Calculated properties

- sphalerite zinc telluride: r2SCAN+rVV10 B0 52 GPa [lab value: bulk modulus 52 GPa (zincblende, powder, high-pressure XRD)]
- Tl2UF6 [Immm]: r2SCAN+U B0 43 GPa
- tantalum(IV) telluride (TaTe2) [R3m]: r2SCAN+rVV10 B0 36 GPa
- C15H12F2O2 [P-1]: r2SCAN+rVV10 B0 13 GPa
- Cu3GaS4 [I-42m]: r2SCAN meta-GGA B0 88 GPa
- VCoRhGe [I-4m2]: r2SCAN meta-GGA B0 215 GPa
- Cd2Hg2SSeTe2 [Cmm2]: DFT-LDA B0 52 GPa
- HfSeH2 [R3m]: BLYP B0 95 GPa
- YPdAg2 [I4/mmm]: r2SCAN meta-GGA B0 101 GPa
- TlCdBiCl6 [P312]: MACE-MPA-0 (machine-learned potential) B0 14 GPa
- aluminium(II) oxide (AlO) [Imm2]: r2SCAN meta-GGA B0 114 GPa
- La2Al3Si4 [Cmce]: r2SCAN meta-GGA B0 79 GPa
- trisilver tetroxide (Ag3O4) [P2_1/c]: r2SCAN meta-GGA B0 80 GPa
- MoRh6In [P4/mmm]: r2SCAN meta-GGA B0 244 GPa
- Re2MoS3Se2Te [Cm]: rVV10 B0 47 GPa
- CuFeInO4 [Cm]: r2SCAN+U B0 166 GPa
- GeSbS [C2/m]: r2SCAN+rVV10 B0 28 GPa
- Os2B [P6_3/mmc]: r2SCAN meta-GGA B0 388 GPa
- CaMg3Ag [Cmmm]: r2SCAN meta-GGA B0 40 GPa
- La3YO6 [R-3]: r2SCAN meta-GGA B0 125 GPa
- CaInBr3 [Cmcm]: r2SCAN+rVV10 B0 24 GPa
- ScTiSbO6 [P-31c]: r2SCAN meta-GGA B0 180 GPa
- La3Ir7Ga2 [R-3m]: r2SCAN meta-GGA B0 186 GPa
- FeNi4Ir2 [C2/m]: r2SCAN meta-GGA B0 236 GPa
- SrPdGa2Si [Imm2]: r2SCAN meta-GGA B0 81 GPa
- terbium(III) phosphate (TbPO4) [I4_1/amd]: AM05, under hydrostatic pressure B0 137 GPa
- BaGe2 [Pnma]: r2SCAN meta-GGA B0 32 GPa
- Cs2Mg(SeO4)2·6H2O [P21/c]: r2SCAN meta-GGA B0 24 GPa
- MgGa2S2Te2 [P1]: DFT (PBEsol) B0 33 GPa
- Na2CdBr3Cl [Amm2]: PET-OMAD-S (machine-learned potential) B0 15 GPa
- SrCaVF6 [P-31c]: r2SCAN+U B0 63 GPa
- SrMnPdAs2 [I-4m2]: r2SCAN meta-GGA B0 61 GPa